First-principles data

Calculations on tetragonal PtGaTaO6 [P42nm] with r2SCAN shifted to the HSE06 gap yield a photon energy hν at the 1 per micron onset of direct absorption of 3.25 eV, a theoretical absorption onset relative to the band gap of 0.47 eV, a photon energy hν at the 10 per micron onset of direct absorption of 4.06 eV, a direct absorption coefficient at 589 nm of 0.00 per μm and a photovoltaic efficiency limit of a 0.5 μm film from direct optical transitions of 2.2 %.

With r2SCAN+U, we obtain for monoclinic MnFeV4O12 [C2] (remark: without LO-TO splitting) a highest optical phonon frequency at Γ of 951 cm⁻¹.

Calculations on monoclinic Y2Cu7Ga3 [P2/m] with DFT (r2SCAN) yield a ρλ along the worst axis of 15.6 ×10⁻¹⁶ Ω m².

With r2SCAN+U shifted to the HSE06 gap, we obtain for triclinic Sr2NiIrO6 [P1] a long-wavelength refractive index of 2.52, an ion-clamped dielectric constant of 6.37, a 589 nm refractive index of 3.07, a Δn(λ → ∞) of 0.066, a birefringence at 589 nm of 0.314 and a photon energy hν at the 1 per micron onset of direct absorption of 2.01 eV.

With DFT (r2SCAN), we obtain for hexagonal Y3IrGa5 [P-62m] an average QTAIM atomic volume of Y of 15.8 Å3, an average QTAIM atomic volume of Ir of 25.5 Å3 and an average QTAIM atomic volume of Ga of 20.9 Å3.

Calculations on monoclinic MgNi3As2 [C2/m] with DFT (r2SCAN) yield a CIELAB lightness of 76, an a* of 1, a b* coordinate in CIELAB colour space of 6 and a C* value in CIELAB color space of 6.

With DFT (r2SCAN), we obtain for orthorhombic Ca2PtO4 [Cmmm] (absolute temperature 300 K) a cutoff frequency for 50% of the phonon heat transport in 100 nm grains of 126 cm⁻¹ and a cutoff frequency for 90% of the phonon heat transport in 100 nm grains of 254 cm⁻¹.

With DFT (r2SCAN), we obtain for Sc2FeIrGa4 [Amm2] an abs(m_spin) on Fe (SOC) of 2.53 μB.

With DFT (r2SCAN), we obtain for hexagonal Mg3RuPd2Sn3 [P-62m] an electronic density of states N(EF) with SO coupling of 0.39 per eV per atom.

With r2SCAN+U, we obtain for monoclinic MnBO3 [C2/c] a formation energy relative to the convex hull of 0.0 meV atom⁻¹ and a density ρ of 4.13 g/cm3.

Calculations on trigonal V2WN3 [P3] (biaxially strained by +1% in the (0001) plane) with DFT (PBEsol) yield a mean density of states in a window of roughly ±0.4 eV centred on EF of 0.622 states/eV per atom, an elastic strain energy of 3.956 meV atom⁻¹ and an average in-plane stress (σxx + σyy)/2 (tensile > 0) of 6.527 GPa.

With a learned potential (on structures that it relaxed and DFT didn't), we obtain for pyrochlore Lu2V2O7 (ion: H, by: interstitial, directions: 3) a MLFF-predicted migration energy Em for 3D diffusion of H_i of 0.56 eV.

Calculations on the Ti(10-10) (P63/mmc)/Nb(110) (Im-3m) interface with r2SCAN+rVV10 yield an ideal work of separation (W_sep) of 4.27 J/m2, a closest atomic contact across the interface of 2.48 Å and a junction contact potential of -0.824 eV.

Calculations on Li2SeO4·H2O [P21] with DFT (r2SCAN) yield a K/μ of 1.49, a vl of 4.39 km/s, a S-wave velocity VS of 2.61 km/s, a Debye velocity of 2.89 km/s, a TD of 385 K and a minimal lattice thermal conductivity (k_min) of 1.1 W/(m·K).

Calculations on Ni on the Pd site (NiPd) (site 2 of 3) in orthorhombic Pd3Au2Cu3 [Pmmm] (substitution level 1/12) with DFT (r2SCAN) yield a substitution energy E_sub of 0.68 eV.

With hybrid DFT (HSE06), we obtain for I on the O site (IO) in non-crystalline aluminum-hafnium-oxygen (25 at.% Al, 12.5 at.% Hf and 62.5 at.% O) (mean value for the sites sampled) (remark: this method missed its lab check; a learned potential made the glass; only 3 of 6 sites gave a value) a vertical charge transition level above the VBM, charge 0 to +1 of 3.11 eV and an EC − Et, vertical transition 0 → +1 of 2.68 eV.

Calculations on triclinic SrCo(PO4)2 [P-1] with r2SCAN+U yield an electron effective mass m* of 5.20 m₀.

With r2SCAN+rVV10 shifted to the HSE06 gap, we obtain for monoclinic C12H14CaN2O8 [C2/m] a long-wavelength refractive index of 1.69, an ion-clamped dielectric constant of 2.87, a 589 nm refractive index of 1.73, a Δn(λ → ∞) of 0.256, a birefringence at 589 nm of 0.297 and an Abbe number Vd of 25.

With r2SCAN+rVV10, we obtain for tetragonal ZnGa2Te4 [I-42m] a shear elastic modulus of 23.0 GPa, an elastic modulus of 57.7 GPa, a Poisson coefficient of 0.25, a density ρ of 5.67 g/cm3, a bulk modulus of 38.7 GPa and a universal elastic anisotropy index of 0.85. As measured, ZnGa2Te4 (alloy, I-42m) has a bulk modulus of 39.8 GPa (295 K, diamond-anvil X-ray diffraction to 12.1 GPa). As measured, ZnGa2Te4 (defect chalcopyrite, I-4) has a density of 5.67 g/cm³ (structure assignment uncertain).

Calculations on tetragonal Ba2RhPtN [P4/mmm] with r2SCAN+rVV10 yield a Re(ε) at 633 nm of 4.5 and an Im(ε) at 633 nm of 11.

With DFT (r2SCAN), we obtain for monoclinic AuGe13Si17P [Pm] (remark: metallic, and in good metals electrons carry most of the heat) a K/μ of 1.54, a vl of 6.26 km/s, a S-wave velocity VS of 3.69 km/s, a Debye velocity of 4.09 km/s, a TD of 441 K and a minimal lattice thermal conductivity (k_min) of 0.99 W/(m·K).

Calculations on non-crystalline BNH (atomic ratio B:N:H = 55:23:22, ρ = 2.413 g/cm³) with r2SCAN+rVV10 (remark: a learned potential made the glass) yield an average Born dynamical charge of boron of 0.89 e, an average Born dynamical charge of hydrogen of 0.00 e and an average Born dynamical charge of nitrogen of -2.13 e.

With DFT (r2SCAN), we obtain for a (110)-oriented surface of triclinic Mg7SnSb8F40 [P1] a surface formation energy of 0.33 J/m2.

With DFT (r2SCAN), we obtain for AgFeSe2 [Ibam] an incompressibility of 21 GPa.

Calculations on Sr3In2Ge4 [C2/m] with DFT (r2SCAN) yield an imaginary part of the interband dielectric function at 0.5 eV of 15, an imaginary part of the interband dielectric function at 0.75 eV of 9.8, an imaginary part of the interband dielectric function at 1 eV of 12, an imaginary part of the interband dielectric function at 1.25 eV of 16, an imaginary part of the interband dielectric function at 1.5 eV of 17 and an imaginary part of the interband dielectric function at 2 eV of 21.

With HSE06+SOC, we obtain for BaMg2Sb2 [P-3m1] a thermopower S (undoped, a direction, 600 K) of -296 uV/K, a thermopower S (undoped, a direction, 900 K) of -244 uV/K, a thermopower S (undoped, c direction, 600 K) of 631 uV/K and a thermopower S (undoped, c direction, 900 K) of 490 uV/K.

With DFT (r2SCAN), we obtain for trigonal CsKTcF6 [P-31c] a size of the K NMR quadrupolar coupling CQ of 3.30 MHz, a highest nuclear quadrupole resonance frequency of potassium of 1.65 MHz, a zz component of the Tc electric-field-gradient tensor in its principal axis system of 0.84 ×10²¹ V/m², an asymmetry parameter of the electric field gradient at Tc of 0.00, a size of the Tc NMR quadrupolar coupling CQ of 2.62 MHz and a highest nuclear quadrupole resonance frequency of technetium of 0.436 MHz.

Calculations on C at an interstitial site adjacent to a substitutional Al impurity (C(i)–Al(Si)) in Si with hybrid DFT (HSE06) (remark: Al_Si–C_i can rearrange into a lower defect) yield a binding energy of the complex for (Al(Si)–C(i))^{×} from Al(Si)′ + C(i)^{•} (energy cost of separating the pair) of 1.00 eV and a binding energy of the complex for (Al(Si)–C(i))′ from Al(Si)′ + C(i)^{×} (energy cost of separating the pair) of 0.53 eV.

With DFT (r2SCAN), we obtain for cubic Np3Se4 [I-43d] a plasma energy of 1.08 eV, an rms band velocity at the Fermi level of 1.60 ×10⁵ m/s, an electrical resistivity times electron MFP of 69.9 ×10⁻¹⁶ Ω m² and a degree of transport spin polarisation of 100 %.

Calculations on tetragonal La5Ge2Bi [I4/mcm] with DFT (r2SCAN) yield a formation energy from the elements of -0.91 eV/atom.

Calculations on rhombohedral LuOCl [R-3m] with r2SCAN+SOC yield a valence-band spin splitting of 0.00 meV, a valence-band spin-splitting constant of 0.00 eV Å, a conduction-band spin splitting of 0.00 meV and a coefficient α of the linear-in-k spin splitting in the conduction band of 0.00 eV Å.

With r2SCAN with HSE06 band edges, we obtain for YIn on diamond(001) (remark: this method failed its lab check) an n-type SBH of 4.75 eV and a p-type SBH of 0.55 eV.